First-principles data

C14H17ClN2OS2 (space group P-1); r2SCAN+rVV10 shifted to the HSE06 gap; direct-transition absorption onset at α = 1 × 10⁴ cm⁻¹ 4.06 eV; computed onset–gap separation (E_onset − E_gap) 0.06 eV; direct-transition absorption onset at α = 10 × 10⁴ cm⁻¹ 4.53 eV; 589 nm absorption coefficient due to k-conserving transitions 0.00 per μm; ideal solar cell efficiency for a 0.5 μm thick absorber with direct absorption only 0.0 %
Ti3O3N2 (space group Cm, No. 8); DFT-r2SCAN (remark: signs depend on the cell's orientation); electronic contribution to the Pockels coefficient r23 0.71 pm/V; electronic contribution to the Pockels coefficient r53 -0.99 pm/V; electronic contribution to the Pockels coefficient r33 -0.30 pm/V; electronic contribution to the Pockels coefficient r42 0.80 pm/V; electronic contribution to the Pockels coefficient r31 -0.93 pm/V; electronic contribution to the Pockels coefficient r62 0.75 pm/V
Cs2LiSbBr6 (space group Fm-3m); DFT-r2SCAN; average volume per atom 34.1 A^3/atom
germanium-I, complex of silicon on a lattice site and indium on a lattice site; DFT-r2SCAN; pairing energy (positive = bound) for In_Ge⁻ + Si_Ge⁰ → (In_Ge-Si_Ge)⁻ -0.02 eV
LiErGe (space group P-62m, No. 189); DFT-r2SCAN; bulk elastic modulus 66 GPa
Y3GaOS (space group P21/m); DFT-r2SCAN; lightness (L*) 70; CIELAB a* 0.00; CIELAB b* (+ yellow, − blue) 16; CIELAB chroma C* 16
Ge0.9375Sn0.0625/GaAs0.875Sb0.125 on GaAs(110); HSE06 with spin–orbit coupling; valence band offset ΔE_v (positive if lower in GaAs0.875Sb0.125) 0.505 eV; computed band gap E_g of Ge0.9375Sn0.0625 0.483 eV; computed band gap E_g of GaAs0.875Sb0.125 1.07 eV
ScZr2Rh (space group Immm, No. 71); DFT-r2SCAN; EFG V_zz (Sc) 1.79 ×10²¹ V/m²; η of the EFG at Sc 0.51; magnitude of the Sc quadrupole coupling constant 9.53 MHz; highest Sc NQR frequency 1.99 MHz; EFG V_zz (Zr) 8.66 ×10²¹ V/m²; η of the EFG at Zr 0.36
magnesium indium telluride (MgIn2Te4) (space group I-42m, No. 121); r2SCAN+rVV10; CBM effective mass 0.16 mₑ
CsRbLi2Hg2Te4 (space group Cmm2); DFT-r2SCAN; softest optical mode frequency at q = 0 (negative if unstable) 25.02 cm^-1; mean electronic dielectric constant ε_∞ 5.032; directionally averaged long-wavelength refractive index 2.243
Sr2CaLaIr (space group P4/mmm); HISS; mean density of states in a window of roughly ±0.2 eV centred on E_F 0.591 states/eV per atom
platinum(IV) fluoride (PtF4) (space group Fdd2, No. 43); DFT-r2SCAN; stiffness coefficient c11 82.7 GPa; stiffness coefficient c12 53.4 GPa; stiffness coefficient c13 25.9 GPa; stiffness coefficient c22 92.8 GPa; stiffness coefficient c23 31.9 GPa; stiffness coefficient c33 38.1 GPa
MgCdZn2S3Se (space group Cm, No. 8); DFT-PBEsol; bulk elastic modulus 65 GPa
Y3AuZn2 (space group P-3m1); DFT-PBEsol; bulk elastic modulus 77 GPa
C36H42Cr (space group C2, No. 5); r2SCAN+rVV10; average QTAIM charge of Cr 1.28 e; average QTAIM charge of C -0.06 e; average QTAIM charge of H 0.02 e
Fr2CsK3Cl6 (space group C2/m), on the lattice of Fr2CsK3Br6; HSEsol+SOC; computed lowest direct bandgap 5.432 eV
SrYCuTe3 (space group Cmcm, No. 63); r2SCAN+rVV10; effective mass of electrons along the crystallographic a axis 0.30 mₑ; conduction-band effective mass along b 0.95 mₑ; m_e* along c 0.99 mₑ
NbAgIn2 (space group P4/mmm, No. 123); DFT-r2SCAN; worst-axis ρ_0λ 23.1 ×10⁻¹⁶ Ω m²
Ba2AgGa4Al3 (space group P-4m2, No. 115); DFT-r2SCAN; plasma energy 4.23 eV; rms Fermi velocity ⟨v_F²⟩^(1/2) 6.77 ×10⁵ m/s; ρλ 19.8 ×10⁻¹⁶ Ω m²; ω_p,min 3.14 eV; largest principal plasma frequency 4.68 eV; resistivity × MFP along the best axis 16.1 ×10⁻¹⁶ Ω m²
CaNiSi2 (space group Cmmm, No. 65); HISS; bulk elastic modulus 106 GPa
BaPtH4 (space group Immm, No. 71), at 300 K; DFT-r2SCAN; median mean free path of heat carriers 21 nm; median group velocity of heat-carrying phonons 1.5 km/s; median phonon scattering time for heat-carrying modes 13 ps
TiRuSb (space group Pnma), 99Ru Mössbauer spectrum; DFT-r2SCAN; isomer shift at Ru nuclei with respect to a metallic Ru absorber -0.48 mm/s; ruthenium nuclear quadrupole coupling e²Qq -0.31 mm/s; EFG V_zz (Ru) -4.06 ×10²¹ V/m²; η of the EFG at Ru 0.81
Na3Ba(NO3)4 (space group R32); DFT-r2SCAN; heat of formation -1.06 eV/atom
Rb2Se2 (space group P-62m, No. 189); r2SCAN with spin–orbit coupling (remark: The undoped crystal's own electrons and holes change the coefficient by 10 μV/K or more up to 10¹⁹ per cm³ at 900 K, and the second set's often at heavier doping and lower temperature too. Those values hang on the gap, and on giving electrons and holes the same relaxation time. r2SCAN usually makes a gap too narrow. HSE06 gives these bands a gap of 1.74 eV); 600 K intrinsic carrier concentration 4e+15 cm⁻³; 900 K intrinsic carrier concentration 3.2e+17 cm⁻³
In4B2Sb3As3 (space group P-4m2, No. 115); DFT (LDA); computed electronic band gap 0.00 eV
MnP-type nickel monosilicide, +2% biaxial strain in the (100) plane; DFT-HSE06; computed electronic band gap 0.00 eV; vs expt.: unstrained NiSi (Pnma): band gap 0 eV (a metal, no gap)
vacancy-ordered double perovskite rubidium hexabromotellurate(IV) (space group Fm-3m, No. 225); DFT-r2SCAN; heat of formation -1.32 eV/atom
NaCa2SbO (space group P4/mmm); DFT-r2SCAN; magnitude of the Ca quadrupole coupling constant 5.05 MHz; highest Ca NQR frequency 1.08 MHz; EFG V_zz (Sb) 3.83 ×10²¹ V/m²; η of the EFG at Sb 0.00; magnitude of the Sb quadrupole coupling constant 50.2 MHz; highest Sb NQR frequency 15.1 MHz
RbMnBeAs2 (space group I-4m2); DFT-r2SCAN; magnetic moment at the Mn site 3.70 μ_B; magnetic moment at the As site -0.07 μ_B
MgAu8In2 (space group Immm, No. 71); DFT-r2SCAN; stiffness coefficient c11 127 GPa; stiffness coefficient c12 113 GPa; stiffness coefficient c13 102 GPa; stiffness coefficient c22 135 GPa; stiffness coefficient c23 110 GPa; stiffness coefficient c33 135 GPa
Zn3BeS4 (space group R3m, No. 160); DFT-r2SCAN; heat of formation -1.01 eV/atom
Fr2Al2Sb2O7 (space group P-3m1, No. 164); DFT-r2SCAN; mean Bader atomic volume of francium 37.9 Å^3; mean Bader atomic volume of aluminum 3.6 Å^3; mean Bader atomic volume of antimony 26.1 Å^3; mean Bader atomic volume of oxygen 18.1 Å^3